First-principles data

LaOS (111) [Cmce]/CdAs2 (100) [I4_122] stack | r²SCAN+rVV10 | work of separation 0.90 J m⁻² | smallest cross-interface atomic separation 2.18 angstrom | interface dipole potential step ΔV -1.35 eV
monoclinic ZrTiS4 (space group C2/m) | r²SCAN+rVV10 | mean on-site interatomic force constant (IFC) for Zr 178 N/m | mean on-site interatomic force constant (IFC) for Ti 129 N/m | mean on-site interatomic force constant (IFC) for S 129 N/m
half-Heusler TiNiGe | r²SCAN | phonon cutoff frequency 328 cm^-1 | zone-center wavenumber νLO of the highest longitudinal mode 328 cm^-1 | mean phonon frequency 224 cm^-1 | Debye temperature ΘD based on the mean phonon frequency ⟨ω⟩ 430 K | largest phonon DOS gap 0 cm^-1 | zero-point energy 41.7 meV/atom
Ag2HgGeTe4 (space group I-4), (110) surface, ending in Te over AgHg, from the bulk band edges | HSE | surface ionisation energy 5.84 eV
RbK2BiBr6 (space group R3) | r²SCAN+rVV10 | hole effective mass in the ab plane 22 m_e | c-axis hole mass mh,c 19 m_e
CrSi2 (space group I4/mmm) | LDA | minimum optical phonon frequency ω_min at the Γ point (imaginary modes negative) 317.7 cm^-1
Ga5In3N8 (space group P3m1) | r²SCAN | minimum optical phonon frequency ω_min at the Γ point (imaginary modes negative) 43.15 cm^-1
BaSnO3 (110) [Pm-3m] deposited on ZrGeTe4 (010) [Cmc2_1] | r²SCAN+rVV10 with HSE06 band edges | valence band offset (BaSnO3 relative to ZrGeTe4) -2.82 eV | conduction band offset (BaSnO3 relative to ZrGeTe4) -0.87 eV
monoclinic Ti2AuZnSb3 (space group P2_1/m) | r²SCAN+rVV10 | maximum local magnetic moment 0.49 μ_B | magnetization 0.00 T | absolute DOS spin polarization at EF 0.00 %
orthorhombic ScPtAl (space group Pnma) | HSEsol | formation energy per atom -1.28 eV/atom
tetragonal KCO (space group I4/mmm) | r²SCAN | first-order pressure coefficient of the electronic gap 134 meV/GPa | computed ∂Eg/∂(ln V) -4.75 eV | computed rate of change of the minimum vertical gap with the natural logarithm of volume -4.83 eV | bulk modulus under hydrostatic loading 35.5 GPa
rhombohedral Al5Ga2P6As (space group R3m) | r²SCAN | electron effective mass m* 0.34 m_e
CrSi2-type TaGe2 | r²SCAN+SOC | volume per atom 16.0 Å³ per atom; vs observed: volume 15.79 Å³/atom (diffraction)
monoclinic Tl3BSe3 (space group P2_1/m), native selenium interstitial (Se_i), optimal growth conditions for forming the defect | r²SCAN+rVV10 with HSE06 band edges | E_f(q = +2, EF = E_VBM) 1.17 eV | E_f(q = +1, EF = E_VBM) 0.89 eV | E_f(q = 0, EF = E_VBM) 0.67 eV | E_f(q = -1, EF = E_VBM) 1.90 eV | E_f(q = -2, EF = E_VBM) 2.46 eV
BaF2 (110) [Fm-3m] deposited on RbTbS2 (10-14) [R-3m] | r²SCAN+rVV10 with HSE06 band edges (remark: 4f levels left out) | valence band offset (BaF2 relative to RbTbS2) -4.30 eV | conduction band offset (BaF2 relative to RbTbS2) 1.41 eV
WVS2Se2 (space group P3m1) | MACE-MPA-0 (machine-learned potential) (remark: doubtful: it includes the strain energy of another functional's geometry) | formation energy per atom -0.58 eV/atom